First-principles data

Compound  Space group  Case  Method  Result  experimental value
Li2GeO3  Cmc21  (100) surface, 14.5 Å film  HSE06@PBE  calculated band gap 5.65 eV  bulk Li2GeO3 (Cmc21): optical gap 6.0 eV
MgRu2P2  I4/mmm  -  PBE  density 6.36 g/cm³; energy above competing phases -124 meV/atom; cohesive energy 5.07 eV/atom; states at Fermi level 0.41 per eV per atom  -
BaLaFe8  P-3m1  -  r2SCAN  density 6.26 g/cm³; energy above competing phases 67 meV/atom; cohesive energy 4.26 eV/atom; states at Fermi level 0.79 per eV per atom  -
CoGeSe3  P4_2/mcm  -  r2SCAN  magnetic moment 0.00 μB/atom  -
Ruddlesden-Popper Sr2TiO4  I4/mmm  -1% biaxial strain in the (001) plane  PBEsol  lattice constant a 3.837 Å; lattice constant c 12.61 Å; density 5.137 g/cm³; mean distance to the nearest neighbour 2.098 Å; shortest distance from Ti to its first shell of neighbours 1.919 Å; longest distance from Ti to its first shell of neighbours 1.997 Å  unstrained Sr2TiO4 (I4/mmm): density 4.7 g/cm³; unstrained Sr2TiO4 (K2NiF4 type, I4/mmm): a = 3.88, c = 12.6 Å (X-ray diffraction)
CsNiP  Cmcm  -  r2SCAN+rVV10, from the Fermi surface  mean plasma frequency 3.08 eV  -
Ac2Ni2Br  P-6m2  -  r2SCAN+rVV10  density 8.18 g/cm³; energy above competing phases -63 meV/atom; cohesive energy 4.64 eV/atom; states at Fermi level 0.78 per eV per atom  -
antifluorite Li2S  -  -  r2SCAN  magnetic moment 0.00 μB/atom  -